Calculated properties

TiVB2 (Pmc2_1), m/n superlattice, m = 1, n = 1 by MACE-MPA-0 (machine-learned potential) => V/N 9.8 Å^3/atom
RuAg2Cu3 (P3m1) by PBEsol+DMFT => largest screened d-shell local moment in the paramagnetic phase 0.431 Bohr magnetons, max. d-shell μ_inst 1.581 Bohr magnetons, quasiparticle mass enhancement 1.321
Ni2Pd8Cu (C2/m) by r2SCAN with spin–orbit coupling => Ni orbital magnetic moment (spin quantization axis along b) 0.069 Bohr magnetons, Cu orbital magnetic moment (spin quantization axis along b) 0.002 Bohr magnetons
Cs2PSe5 (P-1) by r2SCAN and r2SCAN+rVV10 => static relative permittivity 7.2
HfN (P63/mmc) by r2SCAN => hyperbolic bandwidth 0.35 eV, average interband ε₂ between 800 and 2500 nm 5.4
Hf2MoCo (P4/mmm) by r2SCAN => unscreened Drude ħω_p 4.61 eV, smallest eigenvalue of the unscreened plasma frequency tensor 4.07 eV, lowest plasmon energy ħω_pl 13.93 eV, solar absorptance α_s (opaque) 40 %, luminous transmittance T_lum for a 10 nm thin film 24 %, hyperbolic bandwidth 0.00 eV
alpha-antimony dioxide by revPBE => formation energy -1.15 eV atom⁻¹; vs experiment: formation enthalpy = -907.5 kJ/mol for Sb2O4, or -1.568 eV/atom (cervantite, 298.15 K)
RhAuSn2 (P-3m1) by r2SCAN => theoretical band gap with SOC 0.00 eV
CeIrGaH (P4/nmm) by r2SCAN => nearest-neighbour Ce–H distance 2.45 angstrom, nearest-neighbour Ir–Ga distance 2.49 angstrom
I (elemental iodine) (Immm) by r2SCAN+rVV10 => elastic stiffness C44 6.1 GPa, elastic stiffness C55 6.2 GPa, elastic stiffness C66 4.8 GPa
Hf2TaIn (P4/mmm) by r2SCAN => Ta quadrupolar coupling magnitude 2353 MHz, position of the highest-frequency peak in the tantalum NQR spectrum 504 MHz, electric field gradient (EFG) V_zz at indium nuclei -4.69 ×10²¹ V/m², asymmetry parameter of the electric field gradient at In 0.00, In quadrupolar coupling magnitude 87.5 MHz, position of the highest-frequency peak in the indium NQR spectrum 14.6 MHz
Ti3W (P2_1/m) by r2SCAN, from the Fermi surface => average plasma frequency 3.90 eV
Ba2InAl (Amm2) by r2SCAN => Fermi-level density of states 0.89 per eV per atom
SiSe2(100) [Ibam]/Ta2O5(100) [C2/c] stack by r2SCAN+rVV10 => W_sep 0.273 J/m^2, shortest interfacial contact distance 2.98 angstrom, interfacial dipole -0.632 eV
C11H18N4S3 (P2_1) by r2SCAN+rVV10 => V/N 9.4 Å^3/atom
Sn3W(PO4)6 (R3) by r2SCAN => phonon free energy at 50 K 94 meV atom⁻¹, phonon free energy at 100 K 93 meV atom⁻¹, phonon free energy at 200 K 85 meV atom⁻¹, phonon free energy at 298 K 72 meV atom⁻¹, phonon free energy at 600 K -1 meV atom⁻¹, phonon free energy at 1000 K -149 meV atom⁻¹
Ca2Ni2In (C2/c) by r2SCAN => Fermi-level density of states 0.53 per eV per atom
La8AgSn2 (C2/m) by r2SCAN => real relative permittivity (n² − k²) at 633 nm -4.7, Im(ε) at 633 nm 18
BiPtSbO6 (P-31c), p-type transport by HSE06 with spin–orbit coupling => peak τ-scaled power factor σS²/τ at room temperature 16 ×10¹⁰ W/(m K² s), peak τ-scaled power factor σS²/τ at 600 K 25 ×10¹⁰ W/(m K² s), peak τ-scaled power factor σS²/τ at 900 K 29 ×10¹⁰ W/(m K² s)
Cs3Ca2PuO6 (C2/m) by r2SCAN+U => nearest-neighbour Pu–O distance 2.18 angstrom, nearest-neighbour Ca–O distance 2.43 angstrom, nearest-neighbour Cs–O distance 3.00 angstrom
La3CuSnSe7 (P6_3), electron transport by r2SCAN with spin–orbit coupling => S at carrier concentration 1e+18 cm⁻³ and T = 600 K -623 uV/K, S at carrier concentration 1e+19 cm⁻³ and T = 600 K -426 uV/K, S at carrier concentration 1e+20 cm⁻³ and T = 600 K -234 uV/K, S at carrier concentration 1e+21 cm⁻³ and T = 600 K -65 uV/K
Mn3Sn(PO4)4 (Pm) by r2SCAN+U => elastic shear modulus 41 GPa, Young's modulus (Y) 94 GPa
NaCd2PuO6 (R3) by r2SCAN => valence band effective density of states N_v at room temperature 1.6e+20 cm^-3, valence-band separation E_v1 − E_v2 within the VBM spin channel 0.21 eV, magnitude of the VBM offset between spin channels 0.07 eV
In(OH)3 (indium trihydroxide) (R-3), at the r2SCAN geometry by G₀W₀@PBE => theoretical direct band gap 5.40 eV; vs experiment: In(OH)3 (cubic, Im-3): band gap = 4.99 eV (powder, UV-vis diffuse reflectance)